TM predicts that KHSO$_3$ [P-1, No. 2] (remark: doubtful: it includes the strain energy of another functional's geometry) has a ΔH$_f$ of -1.5 eV/atom.
DFT (r2SCAN) predicts that Fe$_8$Co$_2$Ge [C2/m, No. 12] has a ΔH$_f$ of -0.1 eV/atom.
r2SCAN+rVV10 gives BaBiSe$_3$ [C2/m, No. 12] a ΔH$_f$ of -1.1 eV/atom.
PBEsol+D3(BJ) predicts that Cd$_8$S$_6$TeSe [Pm, No. 6] (remark: doubtful: it includes the strain energy of another functional's geometry) has a ΔH$_f$ of -0.6 eV/atom.
DFT (r2SCAN) gives Bi$_2$MgO$_5$ [Cmcm, No. 63] a ΔH$_f$ of -1.4 eV/atom.
r2SCAN+rVV10 gives Hf$_3$P$_4$ [Cmmm, No. 65] a ΔH$_f$ of -1.1 eV/atom.
RPA@r2SCAN gives InGa$_2$AlO$_6$ [R-3, No. 148] a ΔH$_f$ of -2.3 eV/atom.
DFT-PBEsol predicts that CaMgTl2Cl6 [R-3] has a ΔH$_f$ of -1.7 eV/atom.
r2SCAN+rVV10 gives SrAgSbTe$_3$ [P2$_1$/m, No. 11] a ΔH$_f$ of -0.7 eV/atom.
DFT (r2SCAN) predicts that GeN [P-1, No. 2] has a ΔH$_f$ of -0.1 eV/atom.
AM05 gives terbium tetraboride [P4/mbm, No. 127] a ΔH$_f$ of -0.6 eV/atom.
r2SCAN+U gives V$_{25}$O$_{32}$ [P1, No. 1] a ΔH$_f$ of -2.4 eV/atom.
DFT (r2SCAN) predicts that A-type plutonium sesquioxide has a ΔH$_f$ of -3.4 eV/atom. When it is measured, the formation enthalpy is -1656 kJ/mol, or -3.433 eV/atom (298 K, assessed from high-temperature oxygen equilibrium measurements).
r2SCAN+rVV10 gives WCo$_4$Al$_3$ [I4/mmm, No. 139] a ΔH$_f$ of -0.4 eV/atom.
PET-OMat-S (machine-learned potential) gives Ga5NAs3Sb [R3m] a ΔH$_f$ of -0.1 eV/atom.
r2SCAN+D3 gives molybdenum oxydichloride [C2/m, No. 12] a ΔH$_f$ of -1.5 eV/atom. Measurements on MoOCl2 (C2/m) find a formation enthalpy of -126 kcal/mol (298 K).
DFT (r2SCAN) predicts that Ti$_3$AlC$_4$ [Pm-3m, No. 221] has a ΔH$_f$ of -0.6 eV/atom.
DFT (LDA) predicts that diaspore (AlO(OH)) [Pnma] has a ΔH$_f$ of -2.7 eV/atom. Experiment gives AlO(OH) (Pnma) a formation enthalpy of -999.4 kJ/mol (diaspore, 298.15 K).
r2SCAN+rVV10 gives C$_{15}$H$_6$BrF$_4$N [P-1, No. 2] a ΔH$_f$ of -0.2 eV/atom.
hybrid DFT (HSE06) gives Nb$_4$Mo$_2$Si$_3$Ge [Cm, No. 8] (remark: doubtful: it includes the strain energy of another functional's geometry) a ΔH$_f$ of -0.6 eV/atom.
r2SCAN+rVV10 gives C$_7$H$_5$ClN$_2$O [P2$_1$/c, No. 14] a ΔH$_f$ of -0.2 eV/atom.
DFT (r2SCAN) predicts that BaMgZn [C2/m, No. 12] has a ΔH$_f$ of -0.1 eV/atom.
r2SCAN-L gives Ag$_3$In$_2$ [Fddd, No. 70] (remark: doubtful: it includes the strain energy of another functional's geometry) a ΔH$_f$ of 0.0 eV/atom.
r2SCAN+rVV10 predicts that Cu$_4$AuPO$_4$ [P-1, No. 2] has a ΔH$_f$ of -1.1 eV/atom.
r2SCAN+D3(BJ) predicts that Zr2SeTe3 [Pm] has a ΔH$_f$ of -1.2 eV/atom.
SevenNet-0 (machine-learned potential) predicts that Mn7Co [R-3m] has a ΔH$_f$ of 0.0 eV/atom.
DFT (r2SCAN) predicts that SrCaAgGe [F-43m] has a ΔH$_f$ of -0.5 eV/atom.
DFT (r2SCAN) gives NaGaSn$_2$ [Pna2$_1$, No. 33] a ΔH$_f$ of -0.2 eV/atom.
r2SCANh gives NbSbO$_4$ [Pna2$_1$, No. 33] a ΔH$_f$ of -2.3 eV/atom.
DFT (r2SCAN) predicts that LaZr$_3$F$_{15}$ [R3m, No. 160] has a ΔH$_f$ of -4.1 eV/atom.
DFT (r2SCAN) gives BaScB2O6 [R-3] a ΔH$_f$ of -3.0 eV/atom.
DFT (r2SCAN) gives Zn$_3$Mo$_2$N$_4$ [P3m1, No. 156] a ΔH$_f$ of -0.4 eV/atom.